Computed values

According to GGA-PBEsol, TiVGe [P4/nmm] (+2.4% shear strain between [001] and [110]) has a N(E) within ~0.2 eV of E_F of 0.542 states/eV per atom, a Drude plasma energy ħω_p averaged over directions of 3.780 eV, a ⟨ρλ⟩ (orientational average) of 13.51 10⁻¹⁶ Ω m², a strain energy per atom of 2.419 meV per atom and a shear stress of 2.195 GPa. According to r²SCAN+rVV10, monoclinic Tl₂CeSmS₄ [P2/m, no. 10] has a formation energy per atom of -1.69 eV atom⁻¹. At the r²SCAN+rVV10 level, monoclinic Cs₂Li₂BaI₆ [C2/m, no. 12] shows an energy above the ground-state hull of 88 meV per atom, a cohesion energy of 3.07 eV atom⁻¹, a mass density of 3.72 g/cc and a SOC-corrected formation energy of -1.627 eV atom⁻¹. At the r²SCAN+rVV10 level, a-La₀.₅₃Zr₀.₄Ta₀.₀₇O₁.₇₇ (remark: a learned potential made the glass; this method failed its lab check; its conductivities tend to be low) shows a κ_AF at 100 K of 0.420 W/(m·K), a κ_AF at 150 K of 0.569 W/(m·K), a κ_AF at 200 K of 0.671 W/(m·K), a κ_AF at 250 K of 0.740 W/(m·K), a κ_AF at 400 K of 0.842 W/(m·K) and a κ_AF at 500 K of 0.872 W/(m·K). At the r²SCAN level, monoclinic Sc₅HfP₆ [C2/m, no. 12] shows a bulk modulus of 110 GPa. At the r²SCAN+rVV10 with HSE06 band edges level, the BiNbO₄(010) [Pnna]/ScAl₃N₄(010) [Cm] [wurtzite (11-20)] interface shows a hole barrier from BiNbO₄ into ScAl₃N₄ of -1.40 eV and an electron barrier from ScAl₃N₄ into BiNbO₄ of -2.30 eV. At the r²SCAN level, orthorhombic Y₆IrAg₅ [Cmmm, no. 65] shows a C11 of 121 GPa, a C12 of 56.0 GPa, a C13 of 62.5 GPa, a C22 of 120 GPa, a C23 of 63.5 GPa and a C33 of 108 GPa. At the r²SCAN level, monoclinic Y₆Pt₂Se₃S [C2/m, no. 12] shows an intraband plasma frequency of 2.27 eV, a root-mean-square Fermi velocity of 3.12 ×10⁵ m/s, an interconnect figure of merit ρλ of 31.9 ×10⁻¹⁶ Ω m², an ω_p,min of 2.01 eV, a maximum plasma frequency of 2.60 eV and a ρ_0λ along the best axis of 25.4 ×10⁻¹⁶ Ω m². At the optB86b-vdW level, Sr2ZnSn2OS6 [P-421m] shows a calculated smallest direct gap of 1.88 eV. In the lab, it shows a band gap of 3.52 eV. According to HSE, triclinic Rb₃TiCl₆ [P1̄, no. 2] has a maximum absolute site-projected moment within Ti spheres of 0.82 Bohr magnetons. At the r²SCAN+U+rVV10 level, monoclinic MgCrSnCl₆ [Cc, no. 9] shows a magnitude of m_s(Cr) with SOC of 3.44 Bohr magnetons and a total spin magnetization with SOC of 4.00 μB per formula unit. At the r²SCAN+rVV10 shifted to the HSE06 gap level, triclinic SmPSe₄ [P1̄, no. 2] (remark: 4f levels left out) shows a calculated onset–gap separation (E_onset − E_gap) of 0.46 eV, an optical absorption edge at 10 μm⁻¹ (direct transitions only) of 3.06 eV, a direct absorption coefficient at 589 nm of 0.52 per μm and a η_max of an ideal 0.5 μm thick solar cell (direct transitions only) of 14.4 %. At the PET-OMat-S+D3(BJ) (machine-learned potential) level, rhombohedral K₂HfI₆ [R3̄, no. 148] shows an atomic volume of 40.5 Å3/atom. At the HSE level, Fe3N2 [R-3c] shows a formation energy per atom of 1.02 eV atom⁻¹. At the r²SCAN level, monoclinic BaSc₂F₈ [C2/m, no. 12] shows a Sc–F nearest-neighbor distance of 2.11 angstrom and a Ba–F nearest-neighbor distance of 2.71 angstrom. According to r²SCAN, monoclinic YZr₃F₁₅ [C2/c, no. 15] has a Zr–F nearest-neighbor distance of 1.99 angstrom and an Y–F nearest-neighbor distance of 2.23 angstrom. According to r²SCAN, rhombohedral Zr₂TaFe₈Al [R3m, no. 160] has a maximum magnetic moment on an individual atom of 2.47 Bohr magnetons, a magnetic polarization J of 1.07 T, an absolute value of the spin polarization at E_F of 3 % and a magnetic energy difference ΔE = E_other − E_FM (lowest-energy other order) of 89 meV per magnetic atom. According to HSE, vanadium replacing Si in a-O-Na-Si (22.2 at.% Na and 22.2 at.% Si, balance O) (arithmetic mean over sites) (remark: this method missed its lab check; a learned potential made the glass; HSE06 spreads holes too much in silica) has a vertical trap level above the valence band edge for q = +1 → 0 of 3.15 eV, an E_CBM − ε_vert(+1→0) of 2.06 eV, a vertical trap level above the valence band edge for q = 0 → +1 of -0.03 eV, an E_CBM − ε_vert(0→+1) of 5.25 eV, a vertical trap level above the valence band edge for q = -1 → 0 of 2.01 eV and an E_CBM − ε_vert(-1→0) of 3.21 eV. According to r²SCAN, SrB2C2 [I4/mcm] has a magnetic moment of 0.00 μB/atom. According to TASK, orthorhombic Y₂O₂(CO₃) [Cmcm, no. 63] has a calculated TASK lowest direct band gap minus fundamental band gap of 0.01 eV. At the r²SCAN level, tetragonal Ra₂InO₃F [P4/nmm, no. 129] shows an in-plane (ab) electron effective mass of 0.27 m₀ and an electron effective mass along c of 0.46 m₀. According to r²SCAN, monoclinic GePtS₃Se [C2/m, no. 12] has an average electron effective mass of 0.38 m₀. According to HSE, cubic KPF₆ [Fm3̄m, no. 225] has a calculated E_g of 9.46 eV. At the r²SCAN level, orthorhombic Ca₃MgSn₂ [Ibam, no. 72] shows a mean force-constant self-term for Ca of 56 N/m, a mean force-constant self-term for Mg of 53 N/m and a mean force-constant self-term for Sn of 73 N/m. At the r²SCAN+rVV10 with HSE06 band edges level, the YNiBi(110) [F4̄3m]/C(110) [Fd3̄m] interface shows a hole barrier from YNiBi into C of 1.34 eV and an electron barrier from C into YNiBi of -3.75 eV. At the r²SCAN+rVV10 level, monoclinic TlCeI₄ [C2/m, no. 12] shows an energy above the ground-state hull of 69 meV per atom, a cohesion energy of 3.39 eV atom⁻¹ and a mass density of 5.20 g/cc. At the r²SCAN level, monoclinic Sr₃Ga₂Al₄ [C2/m, no. 12] shows a bulk resistivity times mean free path along the axis where the product is largest of 53.2 ×10⁻¹⁶ Ω m². According to r²SCAN+U, monoclinic EuHPO₄ [P2₁/c, no. 14] has a mean Eu spin magnetic moment including the spin polarization it induces of 7 Bohr magnetons. At the r²SCAN+D3(BJ)-ATM level, Al4SiO8 [C2/m] shows an average electron effective mass of 0.41 m₀. At the r²SCAN+rVV10 level, Nb₃Au(111) [Pm3̄n] on top of YVO₄(100) [I4₁/amd] shows a shortest interfacial contact distance of 2.02 angstrom and an interfacial dipole of -0.696 eV. At the r²SCAN, against HSE06's band edges level, a H interstitial defect (Hᵢ) in antifluorite Li₂Se shows a depth of the donor charge transition level from the CBM of 1.77 eV, an acceptor ionization energy of 2.04 eV, a min(E_T − E_V, E_C − E_T) for the deepest defect level of 1.77 eV and a defect formation energy of interstitial hydrogen in the +1 charge state for E_F at the top of the valence band of 0.50 eV. According to r²SCAN, Na2MnPuS4 [P2/m] has an atomic volume of 21.3 Å3/atom.